Crystal	Symmetry	Case	observed	Theory	Remark	Result
AgInGeTe<sub>4</sub>	I-4, No. 82	-	-	r²SCAN+rVV10 and r²SCAN	signs depend on the cell's orientation	piezoelectric coefficient d<sub>14</sub> 4.1 pC/N; piezoelectric coefficient d<sub>15</sub> 5.8 pC/N; piezoelectric coefficient d<sub>31</sub> 4.1 pC/N; piezoelectric coefficient d<sub>36</sub> 1.6 pC/N
LaPtO<sub>3</sub>	Pbcm, No. 57	at 600 K	-	DFT-r2SCAN	-	phonon thermal conductivity in the a direction inside one 100 nm grain 1.4 W/(m K); b-axis lattice thermal conductivity of a single 100 nm grain 1.8 W/(m K); intragrain lattice thermal conductivity along c for a grain size of 100 nm 2.9 W/(m K)
YTe<sub>2</sub>	P4/nmm, No. 129	-	-	r²SCAN+rVV10	-	average Bader charge of Y 1.84 e; average Bader charge of Te -0.92 e
C<sub>16</sub>H<sub>11</sub>N<sub>2</sub>OP	P-1, No. 2	-	-	DFT-HSE06	-	calculated minimum direct energy gap 3.94 eV; calculated band gap including spin-orbit coupling 3.94 eV
CuF<sub>3</sub>	C2/m, No. 12	2D sheet, 1 layer	-	HSE06+D3	-	avg. NN distance r<sub>NN</sub> 1.896 Å; thickness d from the bottommost to the topmost atom 2.041 Å; lattice parameter along the a axis 5.013 Å
Hg3MnTe4	P-43m	-	-	r²SCAN + SOC	-	MCA constant 0.059 MJ/m³; magnetic anisotropy energy (MAE) 0.099 meV per magnetic atom
Sr<sub>2</sub>YFe<sub>2</sub>GaO<sub>7</sub>	Cc, No. 9	-	-	DFT-HSE06	-	calculated energy band gap 2.25 eV
SrSb2F12	C2	-	-	r²SCAN+rVV10	-	ΔE<sub>f</sub> -2.88 eV atom⁻¹
Na2VOF5	P1	-	-	r²SCAN shifted to the HSE06 gap	-	photon energy at which the direct absorption coefficient reaches 1 μm⁻¹ 5.15 eV; calculated absorption threshold measured from the band-gap energy 0.18 eV; photon energy at which the direct absorption coefficient reaches 10 μm⁻¹ 6.06 eV; α<sub>dir</sub>(589 nm) 0.00 per μm; η<sub>max</sub> of an ideal 0.5 μm thick solar cell (direct transitions only) 0.0 %
TiS	P-6m2, No. 187	+0.8% biaxial strain in the (11-20) plane	-	PET-OMAD-S (machine-learned potential)	-	strain energy per atom 1.793 meV/atom; half-trace of the in-plane stress tensor (compression negative) 2.524 GPa
CaCu<sub>2</sub>O<sub>4</sub>	Ibam, No. 72	-	-	DFT-r2SCAN	-	magnetization M 0.00 μB per atom
Hf5Ga	Cmmm	-	-	DFT-r2SCAN	-	absorptive part of the interband relative permittivity at 0.5 eV 70; absorptive part of the interband relative permittivity at 0.75 eV 54; absorptive part of the interband relative permittivity at 1 eV 47; absorptive part of the interband relative permittivity at 1.25 eV 41; absorptive part of the interband relative permittivity at 1.5 eV 31; absorptive part of the interband relative permittivity at 2 eV 20
KPbGaF<sub>6</sub>	P312, No. 149	-	-	DFT-r2SCAN	-	energy offset between the first and second valence bands 1.42 eV
YTaB<sub>4</sub>	P6/mmm, No. 191	-	-	a learned potential, Reuss's bound at 300 K, on a structure that the potential relaxed and DFT didn't	-	Reuss bulk modulus at 300 K from a machine-learning interatomic potential 225.9 GPa
SrSnOTe	Pnma	-	-	HSE06 + SOC	-	intrinsic Seebeck coefficient along the a axis at 900 K -317 μV/K; intrinsic b-axis thermopower at 900 K 233 μV/K; Seebeck coefficient along c at zero doping and T = 900 K 436 μV/K
Mo<sub>3</sub>Te<sub>2</sub>S<sub>2</sub>	C2/m, No. 12	-	-	DFT-PBEsol	-	crystallographic density D<sub>x</sub> 7.516 g/cm^3; avg. NN distance r<sub>NN</sub> 2.454 Å; lattice parameter along the a axis 13.91 Å; unit-cell parameter b 3.319 Å; unit cell dimension c 6.449 Å; cell angle beta (conventional cell) 115.7 deg
Sn4S5	C2/m	(201) surface	-	DFT-r2SCAN	-	surface energy σ 0.12 J/m²
Ge4Se3S	P-1	Zr on Ge's site, site 2i at 0.24 0.62 0.62	-	r²SCAN+rVV10 with HSE06 band edges	further charges may be stable	(+/2+) level relative to the valence band maximum 0.55 eV; (+/2+) level's depth below the conduction band minimum 0.90 eV
Te-doped CoSi<sub>2</sub>/Si(001) interface, 7-fold model (Te on Si site)	-	1.69×10¹⁴ per cm²	-	DFT-r2SCAN	the contact is strongly strained; a lone dopant may differ; an idealized interface; this method failed its lab check	energy change on moving the impurity from the main interface site to the Si site in the bulk of CoSi<sub>2</sub> 1.16 eV
Ra(PF<sub>6</sub>)<sub>2</sub>	P1, No. 1	-	-	DFT-r2SCAN	-	r2SCAN gap without SOC 8.36 eV
Pd<sub>3</sub>CuIn<sub>4</sub>	Im-3m, No. 229	-	-	r²SCAN+rVV10	-	calculated energy band gap 0.00 eV
MgSnAsSb	R3m, No. 160	-	-	PET-OMat-S (machine-learned potential)	-	ΔE<sub>f</sub> -0.22 eV atom⁻¹
Al<sub>5</sub>P<sub>3</sub>S<sub>3</sub>	Pmm2, No. 25	at 300 K	-	DFT-r2SCAN	-	median mean free path (MFP) of heat-conducting phonons 150 nm; median velocity of the phonons responsible for heat conduction 3.3 km/s; κ-weighted median phonon relaxation time 41 ps
Tl<sub>2</sub>(SH)Cl	P2<sub>1</sub>/m, No. 11	-	-	r²SCAN+rVV10	-	electron band mass 0.34 m_0
Mg<sub>8</sub>Ag<sub>6</sub>Al	R-3, No. 148	-	-	DFT-r2SCAN	-	plasma frequency 5.18 eV; RMS Fermi velocity 7.35 ×10⁵ m/s; interconnect figure of merit ρλ 14.7 ×10⁻¹⁶ Ω m²; ħω_p,min 4.97 eV; highest plasma frequency ω<sub>p</sub> in any direction 5.29 eV; ρλ along the most favorable axis 14.7 ×10⁻¹⁶ Ω m²
LaMoMnSi<sub>2</sub>	I-4m2, No. 119	-	-	DFT-r2SCAN	-	N(E<sub>F</sub>) 0.53 per eV per atom
Ca<sub>3</sub>Ag<sub>4</sub>Ge<sub>4</sub>	Immm, No. 71	-	-	DFT-r2SCAN	-	Ag 4d PDOS per atom integrated over occupied states 9.8; E<sub>F</sub>-referenced center of mass of the occupied Ag 4d partial DOS -5.00 eV; Ge 4s PDOS per atom integrated over occupied states 1.6; E<sub>F</sub>-referenced center of mass of the occupied Ge 4s partial DOS -8.35 eV; Ge 4p PDOS per atom integrated over occupied states 3.6; E<sub>F</sub>-referenced center of mass of the occupied Ge 4p partial DOS -2.25 eV
UCoSbH2	P63/mmc	-	-	DFT-r2SCAN	-	magnitude of the U spin magnetic moment with spin-orbit coupling 2.01 μ_B; magnitude of the Co spin magnetic moment with spin-orbit coupling 0.18 μ_B
SrCaY2Te4	No. 10	-	-	r²SCAN+rVV10	-	4d-projected local density of states at the Fermi level per eV per strontium atom 0.37; 3d-projected local density of states at the Fermi level per eV per calcium atom 0.31; 4d-projected local density of states at the Fermi level per eV per yttrium atom 1.15; 5s-projected local density of states at the Fermi level per eV per tellurium atom 0.004; 5p-projected local density of states at the Fermi level per eV per tellurium atom 0.067
delta′-NbN	-	-	NbN (hexagonal epsilon-NbN, P63/mmc): shear modulus 200.5 GPa (ceramic, 300 K, ultrasonic interferometry); NbN (phase not stated): Young's modulus 493 GPa	DFT-r2SCAN	-	G-modulus 212 GPa; Young's modulus (Y) 525 GPa
HfIrAu	I4mm, No. 107	-	-	DFT-r2SCAN	-	ε′(633 nm) 9.1; imaginary part of the relative permittivity at 633 nm 12
ScMgAu	Pnma, No. 62	-	-	DFT-r2SCAN	-	average Bader charge of Sc 1.55 e; average Bader charge of Mg 1.44 e; average Bader charge of Au -2.99 e